We ran r2SCAN on VCoPt6 (space group P4/mmm) and found that its normalized volume derivative of the magnetic moment, (V/M)(dM/dV) is 1.20 and its inverse volume compressibility is 250 GPa. When Ag6CrF12 (space group R-3) is calculated with r2SCAN, the normalized volume derivative of the magnetic moment, (V/M)(dM/dV) is -0.42 and the inverse volume compressibility is 66.9 GPa. We ran r2SCAN on NbV4Ir5 (space group P4/mmm) and found that its normalized volume derivative of the magnetic moment, (V/M)(dM/dV) is 6.52 and its inverse volume compressibility is 269 GPa. When VO2 (space group P4/ncc) is calculated with r²SCAN+U, the normalized volume derivative of the magnetic moment, (V/M)(dM/dV) is 0.26 and the inverse volume compressibility is 157 GPa. When VO2 (monoclinic M1, P21/c) is measured, the bulk modulus is 194 GPa (single crystal, 300 K, single-crystal XRD equation of state). We ran r2SCAN on Cr3PdN (space group P-4m2) and found that its normalized volume derivative of the magnetic moment, (V/M)(dM/dV) is 0.92 and its inverse volume compressibility is 147 GPa. We ran r2SCAN on Nb5Fe (space group Cmmm) and found that its normalized volume derivative of the magnetic moment, (V/M)(dM/dV) is 2.96 and its inverse volume compressibility is 164 GPa. When CoSi (space group C2/m) is calculated with r2SCAN, the normalized volume derivative of the magnetic moment, (V/M)(dM/dV) is 2.87 and the inverse volume compressibility is 228 GPa. Experiment gives CoSi (P213) a bulk modulus of 207 GPa. We ran r2SCAN on Ni2PdSe4 (space group Fd-3m) and found that its normalized volume derivative of the magnetic moment, (V/M)(dM/dV) is 8.15 and its inverse volume compressibility is 99.1 GPa. When RbCuF3 (space group I4/mcm) is calculated with r2SCAN, the normalized volume derivative of the magnetic moment, (V/M)(dM/dV) is 0.03 and the inverse volume compressibility is 46.6 GPa. When TiCoIrGa (space group F-43m) is calculated with r2SCAN, the normalized volume derivative of the magnetic moment, (V/M)(dM/dV) is 1.15 and the inverse volume compressibility is 209 GPa. We ran r2SCAN on Ti5Ga3 (space group P63/mcm) and found that its normalized volume derivative of the magnetic moment, (V/M)(dM/dV) is 1.57 and its inverse volume compressibility is 125 GPa. When LaZrGe (space group P4/nmm) is calculated with r2SCAN, the normalized volume derivative of the magnetic moment, (V/M)(dM/dV) is 1.43 and the inverse volume compressibility is 64.7 GPa. When Ti3VCo2 (space group P4/mmm) is calculated with r2SCAN, the normalized volume derivative of the magnetic moment, (V/M)(dM/dV) is 3.52 and the inverse volume compressibility is 128 GPa. When Mn2RuGe (space group F-43m) is calculated with r2SCAN, the normalized volume derivative of the magnetic moment, (V/M)(dM/dV) is 0.97 and the inverse volume compressibility is 148 GPa. We ran r2SCAN on TiCo6Ge6 (space group P6/mmm) and found that its normalized volume derivative of the magnetic moment, (V/M)(dM/dV) is 2.14 and its inverse volume compressibility is 188 GPa. We ran r2SCAN on Hf2TiGa2 (space group P4/mbm) and found that its normalized volume derivative of the magnetic moment, (V/M)(dM/dV) is 0.83 and its inverse volume compressibility is 127 GPa.